crystal & symmetry & system & theory & remark & result & expt. \\
\hline
Y2NiAg & Amm2 & +4.5% shear strain between [001] and [100] & MACE-MPA-0 (machine-learned potential) & - & lowest ω_opt(Γ) (< 0 if imaginary) 83.79 cm^-1 & - \\
AlAs₃BGa & P3m1 & at a pressure of 5 GPa & r2SCAN & - & lowest ω_opt(Γ) (< 0 if imaginary) 57.92 cm^-1; average κ_L at 300 K 35.80 W/mK; in-plane (⊥ c) lattice thermal conductivity at 300 K 39.58 W/mK; lattice thermal conductivity parallel to c (300 K) 28.26 W/mK; average lattice thermal conductivity of the isotopically pure crystal at 300 K 36.47 W/mK & - \\
CdInAlSe3Te & P1 & +1.2% uniaxial strain along [100] & PBEsol & - & lowest ω_opt(Γ) (< 0 if imaginary) 53.63 cm^-1 & - \\
In3Ga3As4Sb2 & P3m1 & - & PET-MAD-S 1.6 (machine-learned potential) & - & lowest ω_opt(Γ) (< 0 if imaginary) 27.63 cm^-1; average κ_L at 300 K 9.686 W/mK; in-plane (⊥ c) lattice thermal conductivity at 300 K 10.82 W/mK; lattice thermal conductivity parallel to c (300 K) 7.423 W/mK; average lattice thermal conductivity of the isotopically pure crystal at 300 K 9.759 W/mK & - \\
monoclinic hafnium dioxide & P2₁/c & biaxial ε_∥ = +2%, (010) plane & r2SCAN & - & lowest ω_opt(Γ) (< 0 if imaginary) 106.7 cm^-1; average κ_L at 300 K 9.324 W/mK; average lattice thermal conductivity of the isotopically pure crystal at 300 K 9.350 W/mK & unstrained HfO2 (monoclinic, P21/c): thermal conductivity = 1.14 W/(m K) \\
Mg₂O₆SrTe & R3̄ & - & MACE-MPA-0+D3(BJ) (machine-learned potential) & - & lowest ω_opt(Γ) (< 0 if imaginary) 106.3 cm^-1 & - \\
WCo3Al2 & P4/mmm & +0.75% biaxial strain in the (001) plane & PET-OMat-S (machine-learned potential) & - & lowest ω_opt(Γ) (< 0 if imaginary) 121.8 cm^-1 & - \\
MgLaNO & Pmc21 & - & SevenNet-0 (machine-learned potential) & - & lowest ω_opt(Γ) (< 0 if imaginary) 72.66 cm^-1 & - \\
Sc2InN3 & I4/mmm & - & r2SCAN & - & lowest ω_opt(Γ) (< 0 if imaginary) 139.7 cm^-1; average κ_L at 300 K 18.30 W/mK; in-plane (⊥ c) lattice thermal conductivity at 300 K 20.71 W/mK; average lattice thermal conductivity of the isotopically pure crystal at 300 K 18.32 W/mK & - \\
ilmenite-type magnesium metatitanate & - & biaxial ε_∥ = +2%, (112̄0) plane & PBEsol & - & lowest ω_opt(Γ) (< 0 if imaginary) 210.1 cm^-1; relative permittivity ε_r (electronic contribution, averaged over directions) 4.735; static refractive index n(0) averaged over directions 2.176 & unstrained MgTiO3 (geikielite (hexagonal), R-3): refractive index = 2.19 (mean index) \\
ordered GaSe₀.₅S₀.₅ & P3m1 & under uniaxial strain of +0.5% in the [11̄00] direction & HSE06+D3(BJ) & - & lowest ω_opt(Γ) (< 0 if imaginary) 24.37 cm^-1 & - \\
Ge₂PbSi₂ & Imm2 & - & PET-OMAD-S (machine-learned potential) & - & lowest ω_opt(Γ) (< 0 if imaginary) 31.77 cm^-1 & - \\
Al₃Ga₃S₃Se₂Te & P31m & biaxial ε_∥ = -2%, (0001) plane & PET-OMat-S+D3(BJ) (machine-learned potential) & - & lowest ω_opt(Γ) (< 0 if imaginary) 63.49 cm^-1 & - \\
zinc(II) oxide & - & +2.4% biaxial strain in (101̄0), no Poisson relaxation & rigid-ion Morse (force field) & - & lowest ω_opt(Γ) (< 0 if imaginary) 109.8 cm^-1 & - \\
ordered Ti₀.₅Hf₀.₅C & R3̄m & constrained to the TiVC₂ lattice & r2SCAN & - & lowest ω_opt(Γ) (< 0 if imaginary) 273.9 cm^-1; basal-plane ρ_e-ph at 300 K 7.339 uOhm cm; c-axis resistivity due to electron-phonon scattering at 300 K 6.744 uOhm cm; electron-phonon coupling strength λ 0.148; conduction-electron mean free path at 300 K 40.89 nm & - \\
AsBr₂Ca₃Cl & P4/mmm & - & r2SCAN & - & lowest ω_opt(Γ) (< 0 if imaginary) 42.18 cm^-1; relative permittivity ε_r (electronic contribution, averaged over directions) 4.381; static refractive index n(0) averaged over directions 2.093; birefringence n_∥ − n_⊥ relative to the optic axis 0.042 & - \\
Al₂Mg₂SeTe₄ & P3̄m1 & under uniaxial strain of +1% in the [11̄00] direction & HSE06+D3 & doubtful: the cell may not be fully relaxed & lowest ω_opt(Γ) (< 0 if imaginary) 26.47 cm^-1 & - \\
AlIn₅P₄Sb₂ & P3m1 & under uniaxial strain of +1.5% in the [11̄00] direction, other dimensions fixed & PBEsol & - & lowest ω_opt(Γ) (< 0 if imaginary) 25.24 cm^-1 & - \\
Ir₃Nb & Pm3̄m & at a pressure of 2 GPa & HSE06 & - & lowest ω_opt(Γ) (< 0 if imaginary) 143.7 cm^-1 & - \\
ZnAl2SiN4 & I-42m & - & PBEsol & - & lowest ω_opt(Γ) (< 0 if imaginary) 213.1 cm^-1; relative permittivity ε_r (electronic contribution, averaged over directions) 4.972; static refractive index n(0) averaged over directions 2.230; birefringence n_∥ − n_⊥ relative to the optic axis -0.026 & - \\
Ag₂BiPd₅ & I4/mmm & - & PET-MAD-S 1.6 (machine-learned potential) & - & lowest ω_opt(Γ) (< 0 if imaginary) 77.92 cm^-1 & - \\
AgS₄Sr₂Y & P2/m & constrained to the Sr₂YAgSe₄ lattice & r2SCAN & - & lowest ω_opt(Γ) (< 0 if imaginary) -44.24 cm^-1; relative permittivity ε_r (electronic contribution, averaged over directions) 5.137; static refractive index n(0) averaged over directions 2.267 & - \\
Cd3S2Te & I-4m2 & - & PBEsol & - & lowest ω_opt(Γ) (< 0 if imaginary) 37.83 cm^-1; average κ_L at 300 K 4.492 W/mK; in-plane (⊥ c) lattice thermal conductivity at 300 K 5.164 W/mK; average lattice thermal conductivity of the isotopically pure crystal at 300 K 4.574 W/mK & - \\
alpha-quartz GeO2 & P3121 & +1.6% uniaxial strain along [1-100], other dimensions held & r2SCAN & - & lowest ω_opt(Γ) (< 0 if imaginary) 117.1 cm^-1; relative permittivity ε_r (electronic contribution, averaged over directions) 2.924; static refractive index n(0) averaged over directions 1.710 & unstrained GeO2 (P42/mnm): electronic permittivity = 4.1 (in the basal plane); unstrained GeO2 (quartz, P3121): refractive index = 1.735 \\